Experiment gives NdCoO3 (Pnma, Z = 4, 295 K, powder XRD) a unit-cell volume of 215.2 Å³.